Computed values

CBTS (P3$_{1}$21) by r2SCAN meta-GGA → E$_{form}$ -0.97 eV/atom
HoAuSeS (P3m1) by r2SCAN+rVV10 → E$_{form}$ -1.30 eV/atom
ordered Sn$_{0.8}$Ge$_{0.2}$Se (Pnma) by r2SCAN+rVV10 → E$_{form}$ -0.42 eV/atom
antimony trifluoride (Ama2), geometry from r2SCAN plus rVV10 nonlocal correlation by RPA → E$_{form}$ -2.36 eV/atom; vs experiment: formation enthalpy -915.5 kJ/mol (orthorhombic, 298 K)
NaCl-type tin(II) telluride by r2SCAN+D3 → E$_{form}$ -0.28 eV/atom; vs experiment: formation enthalpy -60.7 kJ/mol (298 K)
cubic BaSnO3 (Pm-3m) by r2SCAN meta-GGA → E$_{form}$ -2.46 eV/atom
Hg$_{x}$Zn$_{1-x}$Se (x = 0.743) (F-43m), random alloy by r2SCAN+rVV10 → E$_{form}$ -0.37 eV/atom
BiGaTe (Pnma) by r2SCAN+rVV10 → E$_{form}$ -0.25 eV/atom
In$_{4}$C (P2$_{1}$/m) by r2SCAN meta-GGA → E$_{form}$ 0.01 eV/atom
RbTlFeCl$_{5}$ (C2/c) by r2SCAN+U+rVV10 → E$_{form}$ -1.36 eV/atom
ZnSnTeO6 (P312) by MACE-MPA-0 (machine-learned potential) → E$_{form}$ -1.41 eV/atom
CoPt$_{3}$ (C2/m) by PET-OMat-S (machine-learned potential) → E$_{form}$ -0.05 eV/atom
Gd3MgCd12 (P-6m2) by DFT (PBEsol) → E$_{form}$ -0.23 eV/atom
CsGeSbCl$_{6}$ (P312) by DFT (PBEsol) → E$_{form}$ -1.17 eV/atom
PrMgNi4H4 (Pmn21) by r2SCAN meta-GGA → E$_{form}$ -0.28 eV/atom
W$_{2}$RuSi$_{3}$ (P2$_{1}$) by r2SCAN meta-GGA → E$_{form}$ -0.27 eV/atom
zinc-blende cadmium sulphide by r2SCAN+rVV10 → E$_{form}$ -0.78 eV/atom; vs experiment: formation enthalpy -147.6 kJ/mol (powder, 298 K, oxide melt drop solution calorimetry)
BaIn(BF$_{4}$)F$_{2}$ (P1) by r2SCAN+rVV10 → E$_{form}$ -3.25 eV/atom
Mg$_{3}$MoN$_{4}$ (Pmn2$_{1}$) by r2SCAN meta-GGA → E$_{form}$ -1.00 eV/atom
Mg$_{6}$PdAg$_{5}$ (P2/m) by r2SCAN meta-GGA → E$_{form}$ -0.29 eV/atom
V$_{2}$NiPt$_{2}$Pd (Pmm2) by vdW-DF-cx → E$_{form}$ -0.45 eV/atom
NaSeO$_{2}$F (P2$_{1}$/m) by DFT (PBEsol) → E$_{form}$ -1.52 eV/atom
RbLaHgCl$_{6}$ (P-31c) by r2SCAN+rVV10 → E$_{form}$ -1.99 eV/atom
V$_{5}$B$_{2}$S (I4/mcm) by r2SCAN meta-GGA → E$_{form}$ -0.85 eV/atom
LaMoN3 (Ama2) by DFT-LDA → E$_{form}$ -1.20 eV/atom
TiRu$_{6}$Si$_{5}$ (Cmmm) by DFT (PBEsol) → E$_{form}$ -0.77 eV/atom
ordered Cs$_{1.5}$Na$_{0.5}$ThS$_{3}$ (C2/m) by r2SCAN+rVV10 → E$_{form}$ -1.96 eV/atom
TlHfO(AsO$_{4}$) (P2$_{1}$/c) by r2SCAN meta-GGA → E$_{form}$ -2.23 eV/atom
Ca$_{4}$Fe$_{9}$O$_{17}$ (C2) by r2SCAN meta-GGA → E$_{form}$ -2.10 eV/atom
filled skutterudite LaFe4As12 (Im-3) by r2SCAN meta-GGA → E$_{form}$ -0.33 eV/atom
MoCo$_{2}$ (Cmcm) by r2SCAN+rVV10 (remark: doubtful: a missing or small moment may come from starting with too little spin, or none) → E$_{form}$ 0.21 eV/atom
ordered Ta$_{0.5}$Nb$_{0.5}$ZrTi$_{2}$As$_{2}$ (Amm2) by optB88-vdW (remark: doubtful: it includes the strain energy of another functional's geometry) → E$_{form}$ -0.75 eV/atom